Formula	Symmetry	System	Method	Remark	Result	experimental value
Mg$_4$Pd$_5$Al	No. 123	-	r2SCAN	-	Drude plasma energy ħΩ_p 6.26 eV; r.m.s. Fermi speed 8.65 ×10⁵ m/s; product of electrical resistivity ρ and carrier mean free path λ 12.0 ×10⁻¹⁶ Ω m²; lowest free-carrier plasma energy 6.05 eV; plasma frequency along the direction where it is highest 6.66 eV; ρ × λ (best axis) 11.9 ×10⁻¹⁶ Ω m²	-
TiPdAg	No. 129	-	r2SCAN	-	spectral position of the reflectivity minimum 400 nm; reflectivity at the dip wavelength 38 %	-
FeSi(110) on top of CdTe(110)	-	-	r2SCAN+rVV10	-	work of separation W$_{sep}$ 1.59 J/m^2; closest atomic contact across the interface 2.56 angstrom; interface dipole 1.01 eV	-
Ca$_2$SnBi$_6$	No. 12	-	r2SCAN+rVV10	-	interband imaginary permittivity ε″ at 0.5 eV 77; interband imaginary permittivity ε″ at 0.75 eV 67; interband imaginary permittivity ε″ at 1 eV 50; interband imaginary permittivity ε″ at 1.25 eV 43; interband imaginary permittivity ε″ at 1.5 eV 38; interband imaginary permittivity ε″ at 2 eV 24	-
CaMgAuAl	No. 36	-	PET-OMat-S (machine-learned potential)	-	softest optical mode frequency at q = 0 (negative if unstable) 64.11 cm-1	-
HgCN$_2$ (mercury(II) cyanamide)	No. 14	-1% biaxial strain parallel to (001)	r2SCAN+rVV10	-	V/N 15.0 Å3/atom	unstrained HgCN2 (P21/c): volume 15.25 Å³/atom (diffraction)
DyMn$_2$O$_5$	No. 55	(100)-oriented surface, O-terminated, with O and Dy beneath, from the bulk band edges	HSE06	4f levels left out	valence band maximum below the vacuum level 6.50 eV	-
LaRu$_2$SiP	No. 107	-	r2SCAN	metallic, and in good metals electrons carry most of the heat	electron thermal conductivity k$_e$ at 300 K (WF law) 28 W/(m K); ratio of bulk to shear moduli (K/G) 1.42; speed of sound (longitudinal) 5.68 km/s; transverse acoustic velocity 3.43 km/s; average sound velocity 3.79 km/s; θ$_D$ 435 K; minimal lattice thermal conductivity (k$_{min}$) 1.0 W/(m K)	-
C$_7$H$_8$S	No. 4	+2.4% biaxial strain parallel to (010)	r2SCAN+D4	-	theoretical minimum direct band gap 3.802 eV	-
Fe2B2O5	P-1	-	LAK	in its own antiferromagnetic order	total magnetic moment per atom 0.00 μB per atom	-
CsNdS2	R-3m	at 300 K	r2SCAN+rVV10	-	phonon thermal conductivity in the a direction inside one 100 nm grain 2.9 W/(m K); lattice contribution to the thermal conductivity along b within one grain of size 100 nm 2.9 W/(m K); lattice contribution to the thermal conductivity along c within one grain of size 100 nm 1.6 W/(m K)	-
NaTlCa$_2$O$_4$	No. 74	-	r2SCAN + spin-orbit coupling	-	r2SCAN+SOC band gap 1.77 eV	-